Calculated properties

Within HSE06, C6H6CaCl2N2O in No. 7 is found to have an ε∞ of 2.59, an optical refractive index of 1.61, a refractive index anisotropy (Δn) of 0.200, a reflectance R (hν < Eg) of 0.054 and an optical polarizability of 19.3 Å³ per formula unit.

C6H6CuN5 in No. 59 was studied in r²SCAN and r²SCAN+rVV10, where its ε∞ equals 2.83, its ionic part of the relative permittivity equals 0.99, its optical refractive index equals 1.68, its refractive index anisotropy (Δn) equals 0.173, its reflectance R (hν < Eg) equals 0.065 and its optical polarizability equals 18.7 Å³ per formula unit.

Within HSE06, CaCl2·6H2O in No. 150 is found to have an ε∞ of 2.38, an optical refractive index of 1.54, a refractive index anisotropy (Δn) of 0.053, a reflectance R (hν < Eg) of 0.045 and an optical polarizability of 15.2 Å³ per formula unit. Experiment gives CaCl2·6H2O (P321) a refractive index of 1.5504 (single crystal, at 589 nm, in the basal plane).

AlSe in P-6m2 was studied in r²SCAN and r²SCAN+rVV10, where its ε∞ equals 5.94, its ionic part of the relative permittivity equals 1.74, its optical refractive index equals 2.44, its refractive index anisotropy (Δn) equals 0.314, its reflectance R (hν < Eg) equals 0.175 and its optical polarizability equals 7.42 Å³ per formula unit.

BaCo3V2O8(OH)2 in R-3m was studied in r²SCAN+U and HSE06 (remark: has imaginary modes), where its ε∞ equals 3.82, its optical refractive index equals 1.96, its refractive index anisotropy (Δn) equals 0.001, its reflectance R (hν < Eg) equals 0.105, its optical polarizability equals 24.6 Å³ per formula unit and its ωLO,max equals 3209 1/cm.

Al1 As1 S1 Zn1 in No. 31 was studied in r²SCANh, where its ε∞ equals 6.51, its frequency of the lowest-lying optic mode at the zone centre equals 81 1/cm and its wavenumber of the highest vibrational mode at the Brillouin zone center with TO–LO splitting equals 430 1/cm.

Gd2 O6 W1 in No. 13 was studied in r²SCAN and HSE06, where its ε∞ equals 4.34, its ionic part of the relative permittivity equals 17.1, its optical refractive index equals 2.08, its refractive index anisotropy (Δn) equals 0.090, its reflectance R (hν < Eg) equals 0.123 and its optical polarizability equals 14.6 Å³ per formula unit.

monoclinic CeTaO4 was studied in HSE06, where its ε∞ equals 4.46, its optical refractive index equals 2.11, its refractive index anisotropy (Δn) equals 0.049, its reflectance R (hν < Eg) equals 0.128 and its optical polarizability equals 10.3 Å³ per formula unit.

Within HSE06, Ga2 Se3 in No. 109 is found to have an ε∞ of 5.41, an optical refractive index of 2.33, a refractive index anisotropy (Δn) of 0.067, a reflectance R (hν < Eg) of 0.159 and an optical polarizability of 19.4 Å³ per formula unit. When Ga2 Se3 (F-43m) is measured, the refractive index is 2.7 (Wemple-DiDomenico fit to the index from reflectance below the gap). When Ga2 Se3 (phase not stated) is measured, the electronic permittivity is 8.9.

Fe2 O12 Se3 in No. 14 was studied in r²SCAN+U and HSE06, where its ε∞ equals 3.44, its ionic part of the relative permittivity equals 6.85, its optical refractive index equals 1.85, its refractive index anisotropy (Δn) equals 0.031, its reflectance R (hν < Eg) equals 0.090 and its optical polarizability equals 24.7 Å³ per formula unit.

ilmenite-type TlSbO3 in No. 148 was studied in HSE06, where its ε∞ equals 4.07, its optical refractive index equals 2.02, its refractive index anisotropy (Δn) equals 0.060, its reflectance R (hν < Eg) equals 0.114 and its optical polarizability equals 10.4 Å³ per formula unit.

Ni7 O21 Sr9 in No. 167 was studied in r²SCAN+U and HSE06, where its ε∞ equals 4.72, its ionic part of the relative permittivity equals 11.6, its optical refractive index equals 2.17, its refractive index anisotropy (Δn) equals 0.358, its reflectance R (hν < Eg) equals 0.137 and its optical polarizability equals 61.3 Å³ per formula unit.